crystal, symmetry, system, method, volume [Å³/atom], expt.
Ag2SnTe3, Cmc21, -, DFT-HSE06, 33.9, -
Sm2NBr2Cl, C2/m, -, r2SCAN+rVV10, 24.8, -
CeZrSb (cerium zirconium antimonide), I4/mmm, -, DFT-r2SCAN, 27.6, -
Ta5W2, R-3m, -, EAM (force field), 17.3, -
In₃Al₂P₃Sb₂, Imm2, -, DFT-r2SCAN, 26.7, -
intermetallic V₂Pd₃Pt₃, Pmmm, -, DFT-r2SCAN, 14.6, -
rock-salt HgO, Fm-3m, -, MS1, 14.6, HgO (Imm2): volume = 16.13 Å³/atom (diffraction)
TiV₂O₅ (titanium vanadium oxide), Cmcm, -, r2SCAN+U, 11.4, -
GaScIn₂N₄ (gallium scandium indium nitride), Cm, -, PET-OMAD-S (machine-learned potential), 11.5, -
Ag₃Tl₃Te₅Se, Cm, -, DFT-PBEsol, 26.4, -
AgZn₂GaSe₄ (silver zinc gallium selenide), I4̄2m, -, DFT-HSE06, 24.1, -
Fr2NpCl6, Fm-3m, -, r2SCAN+rVV10, 33.2, -
CH₅NO₂, Pc, at p = 1 GPa, PBEsol+D3(BJ), 8.0, -
Ti₁₀Zn₈GaGe (titanium zinc gallium germanide), I4/mmm, -, r2SCAN+SOC, 15.2, -
Sr2FeMoO6, Fm-3m, -, DFT-r2SCAN, 12.3, Sr2FeMoO6 (I4/mmm): volume = 12.28 Å³/atom (diffraction)
TiSi₃C₄, Pmm2, +1% (001) biaxial strain, GFN1-xTB (tight binding), 11.4, -